DFT results

formula	space group	system	method	remark	result	experiment
KBa<sub>2</sub>SiO<sub>4</sub>F	I4/mcm	-	the learned potential PET-MAD, at its own relaxed structure and not DFT's	-	V (MLIP-relaxed) 16.60 A^3/atom; formation energy after relaxation with a machine-learned potential only -3.169 eV per atom; energy above hull after MLIP-only relaxation 36 meV atom⁻¹	-
MnFe<sub>7</sub>	R-3m	-	r2SCAN meta-GGA	-	calculated energy gap 0.00 eV	-
CoAl3O6	R3	-	r2SCAN meta-GGA	-	volume 8.5 A^3/atom	-
Mg2FeBr6	Fm-3m	-	WC	-	total magnetic moment per atom 0.45 Bohr magnetons per atom	-
Na<sub>7</sub>CdBC<sub>57</sub>	P1	wavelength: 633, thickness: 10	r2SCAN meta-GGA	-	lowest principal plasma energy 0.69 eV; median-to-maximum ratio of the plasma frequencies along the three principal axes 0.88	-
B<sub>2</sub>O<sub>3</sub>	C2	-	r2SCAN meta-GGA	-	high-frequency dielectric constant 2.05	-
MgZnO<sub>2</sub>	P4/mmm	+2.4% biaxial strain in the (110) plane	HSE06 hybrid DFT	-	calculated energy gap 3.23 eV	Mg0.5Zn0.5O (alloy): band gap = 4.5 eV (film)
FeZnAsCl	Cm	+2.4% biaxial strain in the (001) plane, other dimensions held	DFT-LDA	-	largest single-site spin moment (m<sub>max</sub>) 3.243 μ_B	-
Ru<sub>3</sub>Pt	P-6m2	-	r2SCAN meta-GGA	-	volume 14.0 A^3/atom	-
PdAuSiSb	P3m1	-	PET-OMAD-S (machine-learned potential)	-	lowest zone-center optical phonon frequency (negative if imaginary) 51.29 cm⁻¹	-
Zn<sub>3</sub>FeSe<sub>3</sub>S	Pmm2	-	HSE06 hybrid DFT	-	maximum local moment m<sub>max</sub> 3.48 μ_B; magnetisation μ<sub>0M</sub> 0.00 T; energy of the lowest non-ferromagnetic order relative to the ferromagnetic state -103 meV per magnetic atom	-
Li<sub>2</sub>Ir	P6/mmm	-	r2SCAN meta-GGA	-	volume 13.2 A^3/atom	-
MgGeO2	R-3m	-	DFT (PBE)	doubtful: it includes the strain energy of another functional's geometry	enthalpy of formation -1.73 eV per atom	-
CaAlSiH	P3m1	on the lattice of SrAlSiH	DFT (PBEsol)	-	calculated energy gap 0.27 eV	-
GaOCl	Pca2<sub>1</sub>	-	the Bethe-Salpeter equation (on r2SCAN's bands)	-	total oscillator strength of the lowest bright exciton 0.31 per nm³; oscillator strength f of the lowest-energy bright exciton, maximized over light polarization 0.9 per nm³; E<sub>b</sub>^BSE (lowest singlet exciton) 0.740 eV; splitting between the lowest singlet and the lowest bright exciton 0.000 meV	-
half-Heusler ZrRuTe	-	-	r2SCAN+rVV10	-	volume 20.6 A^3/atom	-
delafossite CuGaO<sub>2</sub>	-	+1.2% biaxial strain in the (0001) plane	DFT (PBEsol)	-	calculated direct band gap 1.589 eV	CuGaO2 (Pna21): optical gap = 1.47 eV (at an unstated temperature, by diffuse reflectance, on a powder)
kesterite Cu2ZnSnSe4	I-4	-	HSE06 hybrid DFT	-	calculated minimum direct energy gap 0.78 eV	band gap = 1.0 eV (tetragonal)
AuCdSn<sub>3</sub>	R-3m	-	r2SCAN meta-GGA	-	density 7.56 g/cm³; energy relative to competing phases 50 meV atom⁻¹; E<sub>coh</sub> 2.92 eV per atom; Fermi-level density of states 0.28 per eV per atom	-
LiRh	P-6m2	-	r2SCAN meta-GGA	-	enthalpy of formation -0.17 eV per atom	-
Hg<sub>3</sub>Se<sub>2</sub>F<sub>2</sub>	I2<sub>1</sub>3	-	HSE06+D3	-	total magnetic moment per atom 0.00 Bohr magnetons per atom	-
Cu2FeCrO4	R-3m	-	r2SCAN+U	-	total magnetic moment per atom 0.25 Bohr magnetons per atom	-
NaSbSe<sub>2</sub>	Cc	-	a fit to the RPA's screening (on r2SCAN's bands)	-	range-separation parameter of the model dielectric function 1.12 Å⁻¹	-
TlLaCd<sub>2</sub>Se<sub>4</sub>	P-3m1	-	r2SCAN+rVV10	-	volume 30.2 A^3/atom	-
Nb<sub>3</sub>AuZn	P2<sub>1</sub>3	-	PBEsol, quasi-harmonic to first order	-	average linear thermal expansion coefficient from 300 to 1000 K calculated with PBEsol 8.6 ppm/K; direction-averaged linear CTE at 300 K from PBEsol 8.2 ppm/K; Grüneisen γ (PBEsol, 300 K) 1.88; thermal pressure coefficient αK_T at 300 K (PBEsol) 4.58 MPa/K	-
LaC<sub>2</sub>	I4/mmm	on the lattice of CaC2	DFT (PBE)	-	calculated energy gap 0.00 eV	unstrained LaC2 (tI6 (CaC2 type), I4/mmm): band gap = 0 eV (a metal, no gap)
KLaGeS<sub>4</sub>	P2<sub>1</sub>	-	r2SCAN+rVV10	-	density 3.43 g/cm³; energy relative to competing phases -26 meV atom⁻¹; E<sub>coh</sub> 4.60 eV per atom	-
Ba<sub>3</sub>FeO<sub>4</sub>	P6<sub>3</sub>/m	-	r2SCAN+U	-	maximum local moment m<sub>max</sub> 3.20 μ_B; magnetisation μ<sub>0M</sub> 0.30 T; energy of the lowest non-ferromagnetic order relative to the ferromagnetic state 1 meV per magnetic atom	-
EuTiTaO6	Cm	-	r2SCAN meta-GGA	-	density 6.65 g/cm³; energy relative to competing phases 18 meV atom⁻¹; E<sub>coh</sub> 6.81 eV per atom	-
RePtAl<sub>2</sub>	Fm-3m	-	DFT (PBEsol)	-	density 13.05 g/cm³; Fermi-level density of states 0.31 per eV per atom	-
Mg<sub>2</sub>STe	P3m1	+1.2% biaxial strain in the (11-20) plane	DFT (PBE)	-	calculated direct band gap 1.355 eV	-
wurtzite MnO	P6<sub>3</sub>mc	-	r2SCAN meta-GGA	-	density 4.58 g/cm³; E<sub>coh</sub> 4.94 eV per atom	MnO (Fm-3m): density = 5.4 g/cm³ (given as specific gravity); MnO (cubic, Fm-3m): cohesive energy = 4.76 eV per atom (atomization enthalpy at 298 K, thermochemical cycle)